Computed values

NbSn2SSe5 (P3m1)
functional: PBEsol+DMFT
Sommerfeld parameter γ: 8.982 mJ/(mol K²)

PdAuO2 (R-3m)
functional: PBEsol+DMFT
remark: doubtful: the result may have an error that comes from the set-up or the analysis
Sommerfeld parameter γ: 7.160 mJ/(mol K²)

CoNiCu3 (Imm2), at 5 GPa
functional: PBEsol+DMFT
Sommerfeld parameter γ: 47.910 mJ/(mol K²)

MnGe (manganese monogermanide) (Pm-3m), on the lattice of MnSi
functional: PBEsol+DMFT
Sommerfeld parameter γ: 7.346 mJ/(mol K²)
experimental value: unstrained MnGe (P213): Sommerfeld coefficient = 16 mJ/(mol K²)

Ru2CoAl2 (I4/mmm)
functional: PBEsol+DMFT
Sommerfeld parameter γ: 65.45 mJ/(mol K²)

Co2AuSn (P4/mmm), +2% biaxial strain in the (100) plane
functional: PBEsol+DMFT
Sommerfeld parameter γ: 41.08 mJ/(mol K²)

Co2Ni2AgAl5 (P2/m), at 6 GPa
functional: PBEsol+DMFT
Sommerfeld parameter γ: 15.47 mJ/(mol K²)

V2Pt3S4Se6 (P3m1), +1.5% biaxial strain in the (0001) plane
functional: PBEsol+DMFT
Sommerfeld parameter γ: 135.51 mJ/(mol K²)

ScNbP (Pnma), (001)-oriented surface, 12.3 Å film
functional: PBEsol+DMFT
Sommerfeld parameter γ: 3.783 mJ/(mol K²)

RuCo2NiGe2 (P3m1)
functional: PBEsol+DMFT
Sommerfeld parameter γ: 27.936 mJ/(mol K²)

Ti6C (P-31m), on the lattice of Hf6C
functional: PBEsol+DMFT
Sommerfeld parameter γ: 22.785 mJ/(mol K²)

V2WSi6 (C222)
functional: PBEsol+DMFT
Sommerfeld parameter γ: 12.456 mJ/(mol K²)

ordered Zr0.5Ti0.5ZnCuIn (P-4m2)
functional: PBEsol+DMFT
Sommerfeld parameter γ: 5.596 mJ/(mol K²)

A15 Mo3Si (Pm-3n)
functional: PBEsol+DMFT
Sommerfeld parameter γ: 5.176 mJ/(mol K²)

Ba2NiO3F (P4/nmm)
functional: PBEsol+DMFT
Sommerfeld parameter γ: 31.339 mJ/(mol K²)

ordered YTa0.5Nb0.5Sn (P-4m2), +3% shear strain between [110] and [001]
functional: PBEsol+DMFT
Sommerfeld parameter γ: 9.525 mJ/(mol K²)

WNi3 (Pm-3m)
functional: PBEsol+DMFT
Sommerfeld parameter γ: 29.892 mJ/(mol K²)

Ni3P (trinickel phosphide) (Cmcm), (001)-oriented surface, 9.9 Å film
functional: PBEsol+DMFT
Sommerfeld parameter γ: 7.072 mJ/(mol K²)

ordered NbTaAl0.5Ga0.5 (P-6m2), 1 + 1 superlattice
functional: PBEsol+DMFT
Sommerfeld parameter γ: 5.871 mJ/(mol K²)

Ta3WCo2 (Fmm2), +0.75% biaxial strain in the (001) plane
functional: PBEsol+DMFT
Sommerfeld parameter γ: 12.636 mJ/(mol K²)

Co2Ir (P-6m2), on the lattice of Ru2Ir
functional: PBEsol+DMFT
Sommerfeld parameter γ: 56.82 mJ/(mol K²)

HfZrTi2N4 (Cmmm)
functional: PBEsol+DMFT
Sommerfeld parameter γ: 9.688 mJ/(mol K²)

LaNiP (I41md)
functional: PBEsol+DMFT
Sommerfeld parameter γ: 4.356 mJ/(mol K²)

L10 NiPt
functional: PBEsol+DMFT
Sommerfeld parameter γ: 14.276 mJ/(mol K²)
experimental value: Pt0.5Ni0.5 (alloy, disordered fcc, Fm-3m): Sommerfeld coefficient = 12.81 mJ/(mol K²) (polycrystal, disordered, low-temperature specific heat)

VCoSi (R-3m), (11-20)-oriented surface, 3.7 Å film
functional: PBEsol+DMFT
remark: doubtful: the result may owe much to the strain of another method's geometry
Sommerfeld parameter γ: 7.077 mJ/(mol K²)

NiAl (Imma)
functional: PBEsol+DMFT
Sommerfeld parameter γ: 1.276 mJ/(mol K²)

Zr3Nb3Ir2 (Pmm2), +2.25% shear strain between [100] and [001]
functional: PBEsol+DMFT
Sommerfeld parameter γ: 14.344 mJ/(mol K²)

Sc3FeSn (Pm-3m)
functional: PBEsol+DMFT
Sommerfeld parameter γ: 7.550 mJ/(mol K²)

PtPd2 (P-3m1)
functional: PBEsol+DMFT
Sommerfeld parameter γ: 11.847 mJ/(mol K²)

NiCo6Pt (P-6m2)
functional: PBEsol+DMFT
Sommerfeld parameter γ: 138.32 mJ/(mol K²)

TaTiW2 (Fm-3m)
functional: PBEsol+DMFT
Sommerfeld parameter γ: 11.424 mJ/(mol K²)

CoFe5 (Amm2), +1.6% uniaxial strain along [100]
functional: PBEsol+DMFT
Sommerfeld parameter γ: 28.980 mJ/(mol K²)